Calculated properties

Ag3Rh (P-6m2) (on the lattice of Ru3Rh) was studied in DFT-PBE, where its density of states within about 0.2 eV of the Fermi energy equals 0.655 states/eV per atom and its mean Fermi speed equals 4.784 10⁵ m/s.
Al3As2Sb (P3m1) was studied in DFT-PBE, where its theoretical energy band gap equals 0.60 eV.
The (100) surface of CaN2 (I4/mmm) (7.1 Å film) was studied in PET-OMat-S (machine-learned potential), where its specific surface energy equals 0.55 J m⁻².
Within DFT-r2SCAN, Ni3Co2B4 (Immm) is found to have a density of 7.52 g cm⁻³, an energy relative to the most stable decomposition products of 110 meV atom⁻¹, a cohesion energy of 5.53 eV/atom and a DOS at EF of 0.46 per eV per atom.
Th3Cs4O8 (R-3m) was studied in DFT-r2SCAN, where its heat of formation equals -2.80 eV/atom.
Within strained cells' stresses (r2SCAN), Be2GeO4 (P-1) (temperature: 300, bands: hse06, carriers: electrons, doping: 19) is found to have a longitudinal modulus used as AMSET input of 279 GPa.
Within PW91, antiperovskite PbCa3O (Pm-3m) (at 1 gigapascals) (remark: doubtful) is found to have a longitudinal sound velocity vl (polycrystalline) of 4.835 km/s, a transverse wave speed cT in a polycrystalline solid of 2.962 km/s and a ΘD (elastic) of 344.1 K.
Within GFN1-xTB (tight binding), Al2GaP2As (P3m1) (ε_biax = +1% in the (0001) plane) is found to have a V/N of 22.2 Å3/atom.
CoKS2 (R-3m) was studied in DFT-PBE, where its density equals 3.62 g cm⁻³, its energy relative to the most stable decomposition products equals 54 meV atom⁻¹ and its cohesion energy equals 3.66 eV/atom.
Zr3Pb (Cmcm) was studied in DFT-PBEsol, where its V/N equals 22.1 Å3/atom.
CuLaSrTlO5 (Aem2) (double counting: following, kelvin: 600) was studied in PBEsol+DMFT at 600 K, paramagnetic, where its DMFT-calculated electronic gap of the paramagnet equals 0.0 eV, its mass enhancement m*/m from DFT+DMFT equals 3.1, its γ per formula unit (DMFT) equals 8.3 mJ/(mol K²), its maximum persistent local moment μ_loc (one Cartesian component, paramagnetic DMFT) equals 0.4 Bohr magnetons and its maximum root-mean-square z component of the instantaneous local moment in DMFT equals 0.85 Bohr magnetons.
In the lab, unstrained Sn (α (diamond cubic), Fd-3m) shows a bulk modulus of 42.6 GPa. α-Sn (Fd-3m) (ε_biax = +0.8% in the (110) plane) was studied in DFT-PBEsol, where its K0 equals 40 GPa.
Within Boltzmann equation in r2SCAN+D4, NbOI2 (C2) (temperature: 300) is found to have a direction-averaged lattice contribution to the thermal conductivity at 300 K from Boltzmann transport theory at the r2SCAN level of 10.04 W m⁻¹ K⁻¹.
CaSrIBr3 (Pc) was studied in r2SCAN+rVV10, where its density equals 4.14 g cm⁻³, its energy relative to the most stable decomposition products equals 38 meV atom⁻¹ and its cohesion energy equals 3.89 eV/atom.
In2Ni (Fm-3m) was studied in DFT-r2SCAN, where its density equals 8.17 g cm⁻³, its energy relative to the most stable decomposition products equals 11 meV atom⁻¹, its cohesion energy equals 3.34 eV/atom and its DOS at EF equals 0.43 per eV per atom.
In experiments on unstrained InP (F-43m), the hole mass is 0.64 m_e (density-of-states). zinc-blende InP (ε_biax = +1.5% in the (001) plane) was studied in DFT (LDA) (remark: doubtful: the gap is so narrow that the bands may be inverted), where its harmonic average of the effective mass of holes over crystal directions equals 0.062 mₑ.
An ultrathin sheet of rhombohedral Sb2Se3 (number of layers: 3) was studied in PET-MAD-S 1.6+D3(BJ) (machine-learned potential), where its energy of cleavage equals 0.37 J m⁻².
Pd2LuSi2 (I4/mmm) was studied in PET-OMAD-S (machine-learned potential), where its K0 equals 134 GPa.
As measured, CdLi2SiS4 (Pmn21) has a band gap of 3.76 eV (orthorhombic). Within DFT-HSE06, wurtz-stannite CdLi2SiS4 is found to have a theoretical direct band gap of 3.96 eV.
Within DFT (LDA), a neutral vacancy on the arsenic sublattice in MgCaAsBr (Pmm2) (32-atom supercell, referenced to the pure elements) (remark: doubtful: it includes the strain energy of another functional's geometry) is found to have an energy of formation of 3.17 eV.
KBi2InO6 (R3) was studied in DFT-r2SCAN, where its V/N equals 14.6 Å3/atom.
RhI2Cl (Cmc21) was studied in DFT-HSE06, where its theoretical direct band gap equals 1.95 eV.
Within r2SCAN+U, Ba2CaCrO6 (Fm-3m) is found to have a heat of formation of -2.63 eV/atom.
An ultrathin sheet of AlBiS3 (P3m1) (number of layers: 2) was studied in PBE+D4, where its energy of cleavage equals 0.38 J m⁻².
As measured, RbScS2 (R-3m) has a volume of 23.98 Å³/atom (293 K, diffraction). Within DFT-PBEsol, RbScS2 (R-3m) is found to have a V/N of 23.5 Å3/atom.
Within DFT-PBE, K4IF3 (Pm-3m) is found to have a V/N of 29.7 Å3/atom.
A sheet of 6R-PbI2 (R-3m) (4 layers) was studied in PBE+D3(BJ), where its energy of cleavage equals 0.20 J m⁻².
Within DFT-PBEsol, Au2Pb (Fd-3m) is found to have a K0 of 106 GPa.
A sheet of TiSeS was studied in DFT-PBE, where its work function φ equals 5.49 eV.
Within optB86b-vdW, Hg3PoF6 (R-3) is found to have a net spin moment of 0.00 μB/atom.
Within rSCAN, a neutral hydrogen interstitial in alpha2-AlTi3 (Al-rich limit, 24-atom supercell) (remark: doubtful: it includes the strain energy of another functional's geometry) is found to have an energy of formation of -0.79 eV.
Within DFT-r2SCAN, YNiAl4Ge2 (R-3m) (wavelength: 633, thickness: 10) is found to have a chroma C* of 4, a solar-weighted absorptance of a planar surface of 51 %, a visible light transmittance of a 10 nm thick film of 20 % and a hyperbolic bandwidth of 0.00 eV.